According to rVV10, Ga4Te3Se (space group P3m1) (+2.25% shear strain between [0001] and [11-20]) (remark: doubtful: the gap is so narrow that the bands may be crossed or inverted) has a calculated Eg^dir of 0.228 eV.

According to DFT (r2SCAN), YRhH₆ (space group R3̄m) (uniaxial [0001] strain of -3%) has a calculated Eg^dir of 2.472 eV.

According to HSE06+D3(BJ), InTe (indium monotelluride) (space group R3̄m) (-2.4% biaxial strain parallel to (0001)) has a calculated Eg^dir of 1.437 eV. Measurements on unstrained InTe (I4/mcm) find a band gap of 0.22 eV (polycrystal, optical absorption).

According to hybrid DFT (HSE06), Y2Sc2InN5 (space group R3m) has a calculated Eg^dir of 2.257 eV.

According to PBEsol+D3(BJ), Li₂TlGaTe₄ (space group I4̄) (uniaxial [001] strain of -2%) has a calculated Eg^dir of 1.193 eV.

At the DFT-PBEsol level, cubic cadmium peroxide (space group Pa3̄) (biaxially strained by -3.6% in the (110) plane, cell otherwise fixed) shows a calculated Eg^dir of 1.511 eV.